Calculated properties

When Zr3AsSe3 [I4_132, no. 214] is calculated with r2SCAN, the bulk modulus is 74 GPa.
When Ir3EuB2 [P6/mmm, no. 191] is calculated with r2SCAN, the density of states within about 0.2 eV of the Fermi level is 0.728 states/eV per atom, the spin polarisation near the Fermi level is 74.40 % and the largest spin moment on one atom is 6.447 μB.
We ran HSE06 with spin–orbit coupling on holes in Ba2V2O7 [C2/m] and found that its Seebeck coefficient at 300 K (doping 1e+18 per cm³) is 680 μV/K, its Seebeck coefficient at 300 K (doping 1e+19 per cm³) is 482 μV/K, its Seebeck coefficient at 300 K (doping 1e+20 per cm³) is 290 μV/K and its Seebeck coefficient at 300 K (doping 1e+21 per cm³) is 127 μV/K.
We ran r2SCAN on HgLiSeI [R3m, no. 160] and found that its theoretical smallest direct gap is 0.419 eV.
We ran r2SCAN+rVV10 on BeO(10-10) [P6_3mc] on Mg3NF3(100) [Pm-3m] and found that its work of separation is 1.37 J/m², its shortest distance across is 1.84 Å and its interface dipole is 1.07 eV.
When Pt2HfS2Se4 [Cm, no. 8] is calculated with PET-OMAD-S+D3(BJ) (machine-learned potential) (remark: doubtful: it relaxed to a cell whose proportions differ from the given one's by over 8%), the lowest optical phonon at the zone centre (negative if imaginary) is 35.58 cm⁻¹.
We ran PET-OMAD-S+D3(BJ) (machine-learned potential) on MoW3S3Se5 [P3m1, no. 156] (+2% biaxial strain in the (0001) plane, other dimensions held) (remark: without LO-TO splitting) and found that its highest zone-center phonon frequency is 407 cm⁻¹.
We ran DD-RSH-CAM on Cd4TeSe3 [P-43m, no. 215] and found that its theoretical band gap is 1.26 eV.
We ran r2SCAN on Al2Pd3Y [P6/mmm, no. 191] and found that its density is 7.353 g/cm³, its mean distance to the nearest neighbour is 2.645 Å, its lattice constant a is 5.531 Å, its lattice constant c is 3.940 Å and its mean distance from the Pd site to its 8 nearest neighbours is 2.651 Å.
When SnHgCuAgS4 [I-4, no. 82] is calculated with r2SCAN, the free path beyond which half of the heat is carried at 300 K by the Boltzmann equation in r2SCAN is 28.0 nm and the share of the heat-carrying phonons' scattering that is by four-phonon collisions at 300 K by the Boltzmann equation in r2SCAN is 33.4 %.
When InMg11Y [C2/m, no. 12] is calculated with r2SCAN, the electrons outside the atoms per formula unit is 4.84.
We ran HSE06 on BaRuO4 [I41/a] (on the lattice of CaRuO4) and found that its theoretical band gap is 2.06 eV.
When Zn2Cu6Pd [C2/m, no. 12] is calculated with r2SCAN, the plasma frequency is 7.76 eV, the rms Fermi velocity is 9.92 ×10⁵ m/s, the resistivity times mean free path is 8.50 ×10⁻¹⁶ Ω m², the lowest plasma frequency is 6.40 eV, the highest plasma frequency is 8.42 eV and the resistivity times mean free path along best axis is 7.33 ×10⁻¹⁶ Ω m².
We ran r2SCAN on RhPt3O5 [Pnma, no. 62] and found that its net magnetic moment is 0.00 μB per atom.
Experimentally, In2O3 (Ia-3) has an optical gap of 3.7 eV (roughly, the onset of strong absorption, above a weak onset, at an unstated temperature) and a density of 7.18 g/cm³ (cubic, 298 K). When bixbyite diindium trioxide [Ia-3, no. 206] is calculated with HSE06, the theoretical least direct gap is 2.63 eV, the theoretical band gap with spin-orbit coupling is 2.62 eV, the density is 7.07 g/cm³ and the energy above competing phases is -533 meV/atom.
When Ni4BaO8 [R-3m, no. 166] is calculated with r2SCAN+U, the density is 4.68 g/cm³ and the energy above competing phases is 48 meV/atom.
When an aluminum atom occupying a hafnium lattice site paired with a silicon atom occupying a hafnium lattice site (AlHf–SiHf) in monoclinic hafnium(IV) oxide [P2_1/c, no. 14] is calculated with r2SCAN, the binding energy (positive if they attract) (Al_Hf(0) + Si_Hf(0) → Al_Hf–Si_Hf(0)) is 0.99 eV and the binding energy (positive if they attract) (Al_Hf(-1) + Si_Hf(0) → Al_Hf–Si_Hf(-1)) is 0.80 eV.
When the manganese–titanium anti-site defect pair in PtMn2Ti [P4/mmm, no. 123] (charge: 0) is calculated with r2SCAN, the energy to exchange two nearby atoms is 0.59 eV.
When potassium monoferrite (KFeO2) [R3, no. 146] is calculated with r2SCAN, the bulk modulus is 27 GPa.
When OsK3N3 [Cmcm, no. 63] is calculated with r2SCAN shifted to the HSE06 gap, the refractive index at 589 nm (along a) is 2.08, the refractive index at 589 nm (along b) is 2.05 and the refractive index at 589 nm (along c) is 1.77.
We ran LDA on MAX-phase GaTi2N and found that its elastic constant C33 is 316 GPa, its elastic constant C44 is 136 GPa and its elastic constant C66 is 122 GPa.
When IrPdAgO6 [P-31c, no. 163] is calculated with HSE06, the theoretical band gap is 0.00 eV.
When LaHf2Ni9 [R-3m] is calculated with r2SCAN, the log moment slope with log volume is 4.20 and the hydrostatic bulk modulus is 171 GPa.
When interstitial iron (Fe_i) diffusion in zirconium(IV) silicate (ZrSiO4) (zircon-type, q = 0, unpaired electrons: 2) is calculated with HSE06 (remark: this method missed its lab check), the migration barrier (along [0 0 1]) is 0.33 eV.
We ran r2SCAN+rVV10 and r2SCAN on bismuth diselenide (BiSe2) [C2/m, no. 12] and found that its strongest infrared line is 60 cm-1, its strongest infrared line's intensity is 478 km/mol, its total infrared intensity is 870 km/mol and its highest polar longitudinal frequency is 199 cm-1.
When Pd3CoY4 [Pmm2, no. 25] is calculated with r2SCAN, the resistivity times mean free path along worst axis is 95.7 ×10⁻¹⁶ Ω m².
When ZnPt3Ti2 [C2/m, no. 12] is calculated with r2SCAN, the resistivity times mean free path along worst axis is 41.8 ×10⁻¹⁶ Ω m².
We ran MS0 on chalcopyrite magnesium germanium diphosphide and found that its volume is 22.0 Å³ per atom.
When Y6BSe3S2 [C2/m, no. 12] is calculated with r2SCAN, the interband ε2 (0.5 eV) is 11, the interband ε2 (0.75 eV) is 6.1, the interband ε2 (1 eV) is 6.3, the interband ε2 (1.25 eV) is 5.8, the interband ε2 (1.5 eV) is 5.5 and the interband ε2 (2 eV) is 5.6.
We ran r2SCAN+rVV10 on P63/mmc Sc2O2S(0001) on 4H SiC(0001)A and found that its work of separation is 3.94 J/m², its shortest distance across is 1.71 Å and its interface dipole is 0.0354 eV.
We ran DD-r2SCANH on Al2InN3 [I-4m2, no. 119] (+1.5% uniaxial strain along [110]) and found that its theoretical band gap is 3.39 eV.
When SrCaSn [P21/m] is calculated with r2SCAN, the energy above hull is 19 meV/atom, the cohesive energy is 3.17 eV/atom, the density is 3.87 g/cm³ and the formation energy with spin-orbit coupling is -0.791 eV/atom.